First-principles data

We ran r2SCAN on orthorhombic MgZnAl4 in No. 36 and found that its main component Vzz of the EFG tensor at Mg is -0.18 ×10²¹ V/m², its η of the EFG at Mg is 0.68, its Mg quadrupolar coupling magnitude is 0.853 MHz and its max. NQR freq. (Mg) is 0.238 MHz. We ran r2SCAN on tetragonal Sr3Sn2 in No. 96 and found that its main component Vzz of the EFG tensor at Sn is 16.2 ×10²¹ V/m² and its η of the EFG at Sn is 0.22. When orthorhombic LaFe2SiN in No. 63 is calculated with r2SCAN, the main component Vzz of the EFG tensor at Si is -0.46 ×10²¹ V/m². When orthorhombic Ca2YS3 in No. 71 is calculated with r2SCAN, the main component Vzz of the EFG tensor at Ca is -0.31 ×10²¹ V/m², the η of the EFG at Ca is 0.48, the Ca quadrupolar coupling magnitude is 0.309 MHz, the max. NQR freq. (Ca) is 0.065 MHz, the main component Vzz of the EFG tensor at Y is 1.99 ×10²¹ V/m² and the η of the EFG at Y is 0.09. When orthorhombic Cr(Se2O5)(HSeO3) in No. 62 is calculated with r2SCAN+U, the main component Vzz of the EFG tensor at Cr is 0.70 ×10²¹ V/m², the η of the EFG at Cr is 0.78, the Cr quadrupolar coupling magnitude is 2.54 MHz, the max. NQR freq. (Cr) is 1.40 MHz, the main component Vzz of the EFG tensor at H is 4.00 ×10²¹ V/m² and the η of the EFG at H is 0.11. We ran r2SCAN on La2Pd3InSi4 in P-4m2 and found that its main component Vzz of the EFG tensor at La is 5.68 ×10²¹ V/m², its η of the EFG at La is 0.60, its La quadrupolar coupling magnitude is 28.3 MHz, its max. NQR freq. (La) is 5.84 MHz, its main component Vzz of the EFG tensor at In is -6.99 ×10²¹ V/m² and its η of the EFG at In is 0.00. We ran r2SCAN+rVV10 on Rb3Ta2NCl10 in I4/mmm and found that its main component Vzz of the EFG tensor at Ta is -31.8 ×10²¹ V/m², its η of the EFG at Ta is 0.00, its Ta quadrupolar coupling magnitude is 2440 MHz, its max. NQR freq. (Ta) is 523 MHz, its main component Vzz of the EFG tensor at N is -4.30 ×10²¹ V/m² and its η of the EFG at N is 0.00. We ran r2SCAN on monoclinic SrYAlS4 in No. 11 and found that its main component Vzz of the EFG tensor at Sr is -4.33 ×10²¹ V/m², its η of the EFG at Sr is 0.62, its Sr quadrupolar coupling magnitude is 31.9 MHz, its max. NQR freq. (Sr) is 5.15 MHz, its main component Vzz of the EFG tensor at Y is 7.43 ×10²¹ V/m² and its η of the EFG at Y is 0.72. When monoclinic Ba3SrAg4 in No. 6 is calculated with r2SCAN, the main component Vzz of the EFG tensor at Sr is 3.30 ×10²¹ V/m², the η of the EFG at Sr is 0.73, the Sr quadrupolar coupling magnitude is 24.4 MHz and the max. NQR freq. (Sr) is 3.88 MHz. When tetragonal ScRuSn2 in No. 139 is calculated with r2SCAN, the main component Vzz of the EFG tensor at Sc is 0.24 ×10²¹ V/m², the η of the EFG at Sc is 0.00, the Sc quadrupolar coupling magnitude is 1.28 MHz, the max. NQR freq. (Sc) is 0.274 MHz, the main component Vzz of the EFG tensor at Ru is 0.42 ×10²¹ V/m² and the η of the EFG at Ru is 0.00. When Au14SnSb in Amm2 is calculated with r2SCAN, the main component Vzz of the EFG tensor at Sn is 7.75 ×10²¹ V/m², the η of the EFG at Sn is 0.33, the main component Vzz of the EFG tensor at Sb is -6.08 ×10²¹ V/m², the η of the EFG at Sb is 0.06, the Sb quadrupolar coupling magnitude is 79.8 MHz and the max. NQR freq. (Sb) is 23.9 MHz. We ran r2SCAN on orthorhombic Sr2AuZn in No. 38 and found that its main component Vzz of the EFG tensor at Zn is 3.93 ×10²¹ V/m², its η of the EFG at Zn is 0.61, its Zn quadrupolar coupling magnitude is 11.6 MHz and its max. NQR freq. (Zn) is 3.28 MHz. We ran r2SCAN on monoclinic La6Mg3Zn in No. 11 and found that its main component Vzz of the EFG tensor at Zn is 0.96 ×10²¹ V/m², its η of the EFG at Zn is 0.08, its Zn quadrupolar coupling magnitude is 2.83 MHz and its max. NQR freq. (Zn) is 0.847 MHz. When trigonal Sr3Al2HfO9 in No. 164 is calculated with r2SCAN, the main component Vzz of the EFG tensor at Al is 0.16 ×10²¹ V/m², the η of the EFG at Al is 0.00, the Al quadrupolar coupling magnitude is 0.559 MHz, the max. NQR freq. (Al) is 0.168 MHz, the main component Vzz of the EFG tensor at Hf is -5.31 ×10²¹ V/m² and the η of the EFG at Hf is 0.00. When CaGeO3 in R-3 is calculated with r2SCAN, the main component Vzz of the EFG tensor at Ca is 0.113 ×10²¹ V/m², the η of the EFG at Ca is 0.00, the Ca quadrupolar coupling magnitude is 0.111 MHz, the max. NQR freq. (Ca) is 0.024 MHz, the main component Vzz of the EFG tensor at Ge is 0.83 ×10²¹ V/m² and the η of the EFG at Ge is 0.00. We ran r2SCAN+rVV10 on La12Co5Pd in C2/m and found that its main component Vzz of the EFG tensor at Pd is -1.55 ×10²¹ V/m², its η of the EFG at Pd is 0.12, its Pd quadrupolar coupling magnitude is 24.8 MHz and its max. NQR freq. (Pd) is 7.42 MHz. We ran r2SCAN+U+rVV10 on triclinic C7H14MnO12 in No. 2 and found that its main component Vzz of the EFG tensor at Mn is -0.98 ×10²¹ V/m², its η of the EFG at Mn is 0.53, its Mn quadrupolar coupling magnitude is 7.82 MHz and its max. NQR freq. (Mn) is 2.23 MHz. When triclinic KMn2O4 in No. 2 is calculated with r2SCAN+U, the main component Vzz of the EFG tensor at K is -5.68 ×10²¹ V/m², the η of the EFG at K is 0.40, the K quadrupolar coupling magnitude is 8.29 MHz and the max. NQR freq. (K) is 4.25 MHz. When monoclinic Mg2PdF8 in No. 12 is calculated with r2SCAN, the main component Vzz of the EFG tensor at Mg is -0.85 ×10²¹ V/m², the η of the EFG at Mg is 0.03, the Mg quadrupolar coupling magnitude is 4.07 MHz and the max. NQR freq. (Mg) is 1.22 MHz. Measurements on Bi (R-3m) find a quadrupole coupling of 48.8 MHz (for Bi, for ²⁰⁹Bi, at 300 K, by nuclear quadrupole resonance, on a polycrystal). When Bi in C2/m is calculated with r2SCAN+rVV10, the main component Vzz of the EFG tensor at Bi is -12.2 ×10²¹ V/m², the η of the EFG at Bi is 0.29, the Bi quadrupolar coupling magnitude is 125 MHz and the max. NQR freq. (Bi) is 20.7 MHz. We ran r2SCAN+rVV10 on triclinic C18H12CuN6S4 in No. 2 and found that its main component Vzz of the EFG tensor at Cu is 3.47 ×10²¹ V/m², its η of the EFG at Cu is 0.20, its Cu quadrupolar coupling magnitude is 18.5 MHz and its max. NQR freq. (Cu) is 9.30 MHz. We ran r2SCAN on hexagonal V4AuSnC2 in No. 187 and found that its main component Vzz of the EFG tensor at Sn is -29.6 ×10²¹ V/m² and its η of the EFG at Sn is 0.02. When Na4Ca2SnP4 in Cc is calculated with r2SCAN+rVV10, the main component Vzz of the EFG tensor at Sn is -4.23 ×10²¹ V/m² and the η of the EFG at Sn is 0.90. We ran r2SCAN+rVV10 on rhombohedral TaSeS in No. 160 and found that its main component Vzz of the EFG tensor at S is -2.72 ×10²¹ V/m², its η of the EFG at S is 0.00, its S quadrupolar coupling magnitude is 4.56 MHz and its max. NQR freq. (S) is 2.28 MHz.